Calculated properties

r²SCAN predicts that Fe<sub>2</sub>Co<sub>3</sub>Ge (P-3m1, no. 164) (600 K) (remark: metallic, and in good metals electrons carry most of the heat; the lattice part leaves out scattering by electrons, so may be too high) has a lattice thermal conductivity (a) of 14 W/(m K), a lattice thermal conductivity (b) of 14 W/(m K) and a lattice thermal conductivity (c) of 14 W/(m K).
HSE06+SOC predicts that hole carriers in Ba<sub>3</sub>La<sub>4</sub>O<sub>9</sub> (R3, no. 146) has a Seebeck coefficient at 900 K (doping 1e+18 per cm³) of 795 μV/K, a Seebeck coefficient at 900 K (doping 1e+19 per cm³) of 597 μV/K, a Seebeck coefficient at 900 K (doping 1e+20 per cm³) of 398 μV/K and a Seebeck coefficient at 900 K (doping 1e+21 per cm³) of 200 μV/K.
r²SCAN predicts that SrNi3B (Imma) has a formation energy of -0.2 eV per atom.
r²SCAN predicts that CsCl-type NdMg has a plasma frequency of 3.44 eV, a rms Fermi velocity of 3.49 ×10⁵ m/s and a resistivity times mean free path of 16.0 ×10⁻¹⁶ Ω m².
r2SCAN+D3 gives NaAsSe2 (Pbca) a lattice constant a of 5.800 Å, a lattice constant b of 23.989 Å and a lattice constant c of 11.788 Å. Experimentally, it has a = 5.83, b = 24.27, c = 11.82 Å (diffraction, on the paper's own axes).
r²SCAN gives Y<sub>6</sub>VO<sub>12</sub> (R-3, no. 148) a mean Bader charge (Y) of 2.23 e, a mean Bader charge (V) of 2.41 e and a mean Bader charge (O) of -1.32 e.
r²SCAN predicts that Zn<sub>3</sub>S<sub>2</sub>Se (I-4m2, no. 119) has a lattice constant a of 3.874 Å, a lattice constant c of 16.45 Å, a density of 4.564 g/cm³, a mean distance to the nearest neighbour of 2.359 Å, a shortest distance from Se to its first shell of neighbours of 2.430 Å and a longest distance from Se to its first shell of neighbours of 2.430 Å.
MACE-MPA-0 (machine-learned potential) predicts that Ba<sub>3</sub>SSe<sub>2</sub> (P-3m1, no. 164) has an elastic constant C44 of 28.88 GPa, a Poisson's ratio (Hill average) of 0.263, a longitudinal speed of sound in a polycrystal of 4.035 km/s, a transverse speed of sound in a polycrystal of 2.290 km/s and an elastic Debye temperature of 229.6 K.